crystal	symmetry	lab value	functional	result
hexagonal CaIn2P2	P63/mmc	-	r²SCAN, averaged at 300 K	mean hole mass 0.22 mₑ
Al5SbAs4	Imm2	-	r²SCAN+rVV10, averaged at 300 K	mean hole mass 0.35 mₑ
tetragonal Li2BaTa2O7	I4/mmm	-	r²SCAN, averaged at 300 K	mean hole mass 2.56 mₑ
tetragonal Tl2MgHfS4	I-42m	-	r²SCAN+rVV10, averaged at 300 K	mean hole mass 0.73 mₑ
chalcopyrite copper gallium sulfide	-	hole mass 0.69 m_e (single crystal, Hall-effect analysis)	r²SCAN, without spin-orbit coupling, averaged at 300 K	mean hole mass 0.91 mₑ
tetragonal CsNaCdO2	I-4m2	-	r²SCAN, averaged at 300 K	mean hole mass 4.74 mₑ
monoclinic ThTeSeI2	C2/m	-	r²SCAN, averaged at 300 K	mean hole mass 3.28 mₑ
monoclinic In2Te3 (indium(III) telluride)	Cc	In2Te3 (α, F-43m): hole mass 1.23 m_e (334 K, Hall effect)	r²SCAN+rVV10, averaged at 300 K	mean hole mass 0.59 mₑ
monoclinic ordered Sn0.5Ge0.5I2	Pm	-	a calculation of effective masses (r²SCAN on HSE06+D3's structure, without spin-orbit coupling)	mean hole mass 0.47 mₑ; density-of-states mass of the electrons 1.13 mₑ; electron mass in the lightest direction 0.10 mₑ; electron mass in the heaviest direction 25.31 mₑ; electrons' distance to the next band at their edge 0.38 eV; density-of-states mass of the holes 0.80 mₑ
Dion–Jacobson layered perovskite rubidium calcium tantalate	-	-	r²SCAN, averaged at 300 K	mean hole mass 3.39 mₑ
AuCrS4	P2/m	-	r²SCAN, averaged at 300 K	mean hole mass 0.57 mₑ
trigonal Tl4As2O7	P-3m1	-	r²SCAN, averaged at 300 K	mean hole mass 1.43 mₑ
monoclinic Bi(OH)S	P21	-	r²SCAN+D4, averaged at 300 K	mean hole mass 0.78 mₑ
tetragonal La3MgO4N	P4/mmm	-	a calculation of effective masses (r²SCAN on HSE06's structure, without spin-orbit coupling)	mean hole mass 0.85 mₑ; density-of-states mass of the electrons 0.47 mₑ; electron mass in the lightest direction 0.34 mₑ; electron mass in the heaviest direction 0.99 mₑ; electrons' distance to the next band at their edge 1.48 eV; density-of-states mass of the holes 2.31 mₑ
In3BS3	P21/m	-	r²SCAN, averaged at 300 K	mean hole mass 1.01 mₑ
hexagonal GaSeBr	P63mc	-	a calculation of effective masses (r²SCAN on HSE06+D3's structure, without spin-orbit coupling)	mean hole mass 2.02 mₑ; density-of-states mass of the electrons 0.20 mₑ; electron mass in the lightest direction 0.16 mₑ; electron mass in the heaviest direction 0.37 mₑ; electrons' distance to the next band at their edge 0.68 eV; density-of-states mass of the holes 3.53 mₑ